Calculated properties

At the GGA-PBEsol level, Pb on the Ag site (Pb<sub>Ag</sub>) (site 1 of 3) in tetragonal Ag<sub>6</sub>TaNbTe<sub>8</sub> [P-4m2, no. 115] (1 in every 12 substituted) (remark: doubtful: two programs disagree under PBEsol) shows a total magnetic moment per cell of 0.452 μ_B.
At the r²SCAN+U level, rhombohedral ZnCrTi(PO<sub>4</sub>)<sub>3</sub> [R3c, no. 161] shows a principal component of the electric field gradient at the phosphorus site of 1.82 ×10²¹ V/m² and an electric field gradient asymmetry η at the phosphorus nucleus of 1.
According to r²SCAN+U, a neutral O vacancy in Y2MoO5 [Pnma] (site 4c at 0.0 0.25 0.93, O-rich) has an E<sub>form</sub> of 5.10 eV.
According to RS-DDH, tetragonal Cu<sub>2</sub>HgI<sub>4</sub> (-1.5% [001] uniaxial strain) has a calculated band gap E<sub>g</sub> of 2.10 eV. Measurements on Cu2HgI4 (I-42m) find a band gap of 1.96 eV (film, optical measurement).
At the r²SCAN level, tetragonal MgTi<sub>4</sub>Rh<sub>5</sub> [P4/mmm, no. 123] shows a number of electrons in occupied 3d states per Ti atom of 2.7, a Ti 3d-band center vs. E<sub>F</sub> (occupied states) of -2.99 eV, a number of electrons in occupied 4d states per Rh atom of 8.4 and a Rh 4d-band center vs. E<sub>F</sub> (occupied states) of -3.51 eV.
According to r²SCAN+U with the gap of VASP's G₀W₀@r²SCAN, with independent particles, delafossite AgFeO<sub>2</sub> [R-3m, no. 166] (gap: G0W0, wavelength: 248, period: 100, width: 30, height: 150) has a refractive index n of the film at 248 nm of 2.40 and an extinction coefficient κ of the film at a wavelength of 248 nm of 1.88.
According to r²SCAN+rVV10, K4Br2ClF [Imma] has an energy above hull (E<sub>hull</sub>) of 60 meV atom⁻¹, an E<sub>coh</sub> per atom of 3.35 eV per atom and a ρ of 2.62 g/cm^3.
According to r²SCAN+rVV10 with HSE06 band edges, the tetragonal KN<sub>3</sub>(001)/cubic CdSe(100) heterointerface has a VBO (KN<sub>3</sub> relative to CdSe) of -0.348 eV and a CBO (KN<sub>3</sub> relative to CdSe) of 3.78 eV.
According to r²SCAN+rVV10, tetragonal Ba<sub>8</sub>Sb<sub>5</sub>S [I-4, no. 82] has a calculated energy gap including spin-orbit interaction of 0.00 eV.
At the r²SCAN+rVV10 with HSE06 band edges level, the cubic Th<sub>3</sub>P<sub>4</sub>(110)/B3 AlSb(110) heterointerface shows a VBO (Th<sub>3</sub>P<sub>4</sub> relative to AlSb) of -0.40 eV and a CBO (Th<sub>3</sub>P<sub>4</sub> relative to AlSb) of -1.41 eV.
At the GGA-PBEsol level, triclinic TeSe<sub>3</sub>O [P1, no. 1] shows a volume per atom of 24.0 Å³ per atom.
At the r²SCAN level, monoclinic La<sub>2</sub>RhAg [P2<sub>1</sub>/m, no. 11] (remark: metallic, and in good metals electrons carry most of the heat) shows a bulk-to-shear modulus ratio of 5.09, a longitudinal sound velocity of 2.93 km s⁻¹, a shear sound velocity of 1.15 km s⁻¹, a Debye-averaged speed of sound of 1.31 km s⁻¹, a Θ<sub>D</sub> of 130 K and an amorphous limit of the lattice thermal conductivity of 0.33 W m⁻¹ K⁻¹.
At the DSH level, monoclinic CaCdBi<sub>2</sub>S<sub>4</sub>Br<sub>2</sub> [C2/m, no. 12] shows a calculated band gap E<sub>g</sub> of 3.01 eV.
According to r²SCAN with HSE06 band edges, a Sc-on-Al antisite (Sc<sub>Al</sub>) in monoclinic ScAl<sub>3</sub>N<sub>4</sub> [Cm, no. 8] (Wyckoff position 2a (0.75, 0, 0.42)) has a (0/1−) charge transition level above the VBM of 4.95 eV.
According to r²SCAN, orthorhombic Hf<sub>3</sub>NiIr<sub>2</sub>ZnAl<sub>2</sub> [Amm2, no. 38] has an average interband contribution to Im(ε) in the 800–2500 nm range of 34.
At the r²SCAN level, the (013) surface of Ag2MgGaF7 [Imma] (ending in 2 F over F and Ag3Ga, from the bulk band edges) shows a conduction band minimum below the vacuum level of 4.38 eV.
According to r²SCAN with HSE06 band edges, the O self-interstitial (O<sub>i</sub>) in monoclinic Mg<sub>5</sub>ZnO<sub>6</sub> [C2/m, no. 12] (optimal growth conditions for forming the defect) (remark: further charges may be stable) has a formation energy at the VBM for charge state +1 of 2.78 eV, a formation energy at the VBM for charge state 0 of 3.63 eV, a formation energy at the VBM for charge state -1 of 8.07 eV and a formation energy at the VBM for charge state -2 of 12.41 eV.
At the r²SCAN level, orthorhombic LaTaO<sub>4</sub> (100) (LaTaO<sub>4</sub> termination above LaTaO<sub>4</sub>) shows an outward relaxation of surface La atoms relative to the slab center of -0.16 Å and an outward relaxation of surface Ta atoms relative to the slab center of -0.12 Å.
At the r²SCAN+U level, monoclinic CaCrGe<sub>2</sub>O<sub>6</sub> [P2<sub>1</sub>/c, no. 14] shows an electron effective mass at 12° from the c axis of 0.44 m_e, a m<sub>e</sub>* along b of 0.48 m_e and a m<sub>e</sub>* at 12° from the (100) plane normal of 0.53 m_e.
At the r²SCAN level, NiPt12Zn3 [P4/mmm] shows a mean Bader charge on nickel atoms of 0.56 e, a mean Bader charge on platinum atoms of -0.25 e and a mean Bader charge on zinc atoms of 0.81 e.
At the r²SCAN level, orthorhombic ZnBeS<sub>2</sub> [Pmc2<sub>1</sub>, no. 26] shows an effective mass of electrons of 0.43 m_e.
According to r²SCAN, a neutral Au vacancy in NbRuAu [Cmcm] (36-atom cell) has an average outward movement of the atoms coordinating the defect site of -0.063 Å and a maximum displacement of a host atom from its unrelaxed position of 0.181 Å.
According to r²SCAN+rVV10, monoclinic Sc<sub>2</sub>At<sub>2</sub>Cl [C2/m, no. 12] (remark: One compound that might be among its lowest competing phases, Sc12At25 (structure by analogy, space group P-1, with 74 atoms in its primitive cell), went uncalculated, so the energy above the hull may be too low) has an energy above hull (E<sub>hull</sub>) of 9 meV atom⁻¹.
According to r²SCAN+U, orthorhombic SrLa<sub>3</sub>Ni<sub>2</sub>O<sub>8</sub> [Amm2, no. 38] has an energy above hull (E<sub>hull</sub>) of 0.0 meV atom⁻¹ and a ρ of 6.73 g/cm^3.
At the r²SCAN level, rhombohedral BaZr<sub>4</sub>(AsO<sub>4</sub>)<sub>6</sub> [R-3, no. 148] shows a number of electrons in occupied 5p states per Ba atom of 5.9, a centroid of the occupied Ba 5p PDOS (E<sub>VBM</sub> = 0) of -10.19 eV, a number of electrons in occupied 4d states per Zr atom of 1.7, a centroid of the occupied Zr 4d PDOS (E<sub>VBM</sub> = 0) of -3.05 eV, a number of electrons in occupied 4s states per As atom of 0.5 and a centroid of the occupied As 4s PDOS (E<sub>VBM</sub> = 0) of -7.98 eV.
According to r²SCAN, YNiSi3 [Cmmm] has a modulus of rigidity (G) of 94.0 GPa, an elastic modulus (E) of 227 GPa, a Poisson's ratio of 0.21, a ρ of 4.74 g/cm^3, a modulus of hydrostatic compression of 126 GPa and a Ranganathan–Ostoja-Starzewski anisotropy index of 0.12.
According to r²SCAN+U shifted to the HSE06 gap, triclinic Cu<sub>3</sub>MnV<sub>4</sub>O<sub>14</sub> [P1, no. 1] has a static refractive index n(0) of 2.20, an electronic contribution to the dielectric constant of 4.82, a 589 nm refractive index of 3.01, a Δn(λ → ∞) of 0.316, a birefringence at 589 nm of 1.590 and a lowest photon energy with direct absorption coefficient α<sub>dir</sub> ≥ 1 μm⁻¹ of 2.11 eV.
At the r²SCAN level, CaPtPb2O6 [Cmmm] (+1.5% uniaxial strain along [100]) shows a unit cell dimension a of 7.680 Å, a unit-cell parameter b of 10.63 Å, a unit cell dimension c of 3.475 Å, a ρ of 8.728 g/cm^3, an average nearest-neighbor distance of 2.108 Å and a shortest Pt nearest-neighbour distance of 1.995 Å.
At the r²SCAN level, orthorhombic Nb<sub>4</sub>MoRu<sub>3</sub> [Pmmm, no. 47] shows a mean Bader charge on niobium atoms of 1.03 e, a mean Bader charge on molybdenum atoms of -0.52 e and a mean Bader charge on ruthenium atoms of -1.20 e.
At the HSE level, Li₃RuCl₈ [C222] shows a calculated minimum direct band gap of 0.90 eV.
At the r²SCAN level, tetragonal Ti<sub>3</sub>Ge [I4/mmm, no. 139] shows a bulk resistivity at room temperature of 48.6 μΩ·cm.
According to HSE, B on O's site in cubic Y2O3 [Ia-3] (remark: further charges may be stable) has a zero-phonon line energy E<sub>ZPL</sub> for capture of a hole by the defect with charge +2 of 3.56 eV, a relaxation energy E<sub>rel</sub> (hole capture, initial charge +2) of 0.96 eV, an average phonon energy ⟨ħω⟩ for hole trapping at a defect of charge +2 of 57 meV, a Huang–Rhys factor S (lower bound, hole capture, q = +2) of 17.0, a classical barrier ΔE<sub>b</sub> for non-radiative hole capture in the +2 charge state of 1.74 eV and a luminescence band maximum for radiative capture of a hole by the defect with charge +2 of 2.59 eV.